First-principles data

[DFT (r2SCAN)] WPtCu (I4mm): bulk resistivity at room temperature = 15 μΩ cm
[B1WC] Al3InPSb3 (No. 25), neutral v_{Sb} defect (site 3 of 3), supercell of 32 atoms (remark: doubtful): M_tot per cell = 0.500 μB, largest atomic spin magnetic moment = 0.047 μB
[r2SCAN + spin-orbit coupling] Ru5Ta3B2 (No. 127), hole carriers (remark: The undoped crystal's own electrons and holes change the coefficient by 10 μV/K or more up to 10²¹ per cm³ at 300 K, up to 10²¹ at 600 K and up to 10²¹ at 900 K, and the second set's often at heavier doping and lower temperature too. Those values, of which some even have their sign reversed, hang on the overlap, and on giving electrons and holes the same relaxation time. r2SCAN can close a real gap. HSE06 gives these bands no gap): Seebeck coefficient at 900 K and a carrier concentration of 1e+18 cm⁻³ = -7 uV/K, Seebeck coefficient at 900 K and a carrier concentration of 1e+19 cm⁻³ = -7 uV/K, Seebeck coefficient at 900 K and a carrier concentration of 1e+20 cm⁻³ = -7 uV/K, Seebeck coefficient at 900 K and a carrier concentration of 1e+21 cm⁻³ = -5 uV/K
[DFT (r2SCAN)] Sn2Ti3O10 (No. 35) (remark: has imaginary modes; without LO-TO splitting): maximum zone-center phonon frequency (no LO-TO splitting) = 790 1/cm
[r2SCAN+U+rVV10] MnBrCl (No. 12): hull distance = 2 meV per atom, density = 3.78 g/cc
[DFT (r2SCAN)] TaCuO3 (No. 62): r2SCAN Eg w/o SOC = 0.97 eV [measured: TaCuO3 (R-3c): band gap = 2.23 eV (powder, diffuse reflectance)]
[DFT (PBEsol)] GaNiPt2 (No. 123): theoretical band-gap energy = 0.0 eV
[DFT (PBEsol)] MgY3C (Pm-3m) (remark: doubtful): electron mean free path (EMFP) at 300 K = 1.249 nm
[PET-OMAD-S+D3(BJ) (machine-learned potential)] BiSbTe3 (No. 160), free-standing 2D crystal, 1L: cleavage energy = 0.8 J/m²
[CCSD(T) embedded in RPA+] Y2O3, S hopping between interstitial positions, bixbyite, q = +2 (remark: this method missed its lab check): E_mig for diffusion in three dimensions = 1.32 eV
[DFT (r2SCAN)] Ca2MgSi2O7 (P-421m): ordinary refractive index = 1.656, index of refraction for c-polarized light = 1.664 [measured: refractive index = 1.632 (at 589 nm, in the basal plane), refractive index = 1.639 (åkermanite, at 589 nm, along c)]
[DFT (r2SCAN)] Ti3C2P (P63/mmc), (0001) surface: surface energy = 1.9 J/m²
[hybrid DFT (HSE06)] PtCoCaO6 (No. 149) (remark: doubtful: the run may have ended in a false, metastable or unconverged electronic or spin state): enthalpy of formation = -1.0 eV atom⁻¹
[rev-vdW-DF2] MoW3Se2Te6 (No. 156): theoretical Eg^dir = 0.414 eV
[hybrid DFT (HSE06)] SnTl2GeCl6 (No. 8): theoretical min. direct gap = 3.68 eV, theoretical band gap in the presence of spin-orbit coupling = 3.51 eV, theoretical min. direct gap (incl. SOC) = 3.55 eV
[DFT (r2SCAN)] antifluorite Li2Te (No. 225): elastic shear modulus = 19.9 GPa, Young's modulus E = 47.9 GPa, Poisson's ratio = 0.20, density = 3.40 g/cc, inverse volume compressibility = 26.8 GPa, universal anisotropy index A^U = 0.12 [measured: density = 3.39 g/cm³ (fluorite, X-ray)]
[DFT (r2SCAN)] SnAuPd3 (No. 63): CIELAB lightness L* = 80, color coordinate a* = 1, b* (CIELAB color) = 6, colour coordinate C* (CIELAB) = 6
[DFT (r2SCAN)] CuBa2TeO6 (No. 139): vibrational free energy at 50 K = 54 meV per atom, vibrational free energy at 100 K = 52 meV per atom, vibrational free energy at 200 K = 40 meV per atom, vibrational free energy at 298 K = 19 meV per atom, vibrational free energy at 600 K = -84 meV per atom, vibrational free energy at 1000 K = -277 meV per atom
[r2SCAN+rVV10 and r2SCAN] AgYSrSe3 (No. 63): Fröhlich α (electrons) = 1.89, electron-polaron binding energy Eb = 45 meV, electron-polaron mass m_pol = 1.0 m₀, Fröhlich coupling constant α for holes = 1.72, hole-polaron binding energy Eb = 41 meV, polaronic hole mass = 0.86 m₀
[HISS] Pt3RhHf2 (No. 99): bulk modulus B0 = 206 GPa
[hybrid DFT (HSE06)] Fe6PtPdNi2 (P4mm), (110) surface, 5.6 Å film: density of electronic states g(E) within roughly 0.2 eV on either side of the Fermi level = 0.342 states/eV per atom, largest atomic spin magnetic moment = 3.523 μB
[DFT (PBEsol)] Ti3Fe4In (P4/mmm): reflectivity at 589 nm = 58.89 %, refractive index n (λ = 589 nm) = 4.284, optical extinction coefficient at a wavelength of 589 nm = 3.710, refractive index n (λ = 193 nm) = 1.110, optical extinction coefficient at a wavelength of 193 nm = 2.284
[DFT (r2SCAN)] VCoRbSe3 (No. 11): me* along b = 5.6 m₀
[r2SCAN+rVV10 with HSE06 band edges] I-42d CuAlTe2(110) on F-43m AlSb(110): valence band offset (CuAlTe2 relative to AlSb) = -0.28 eV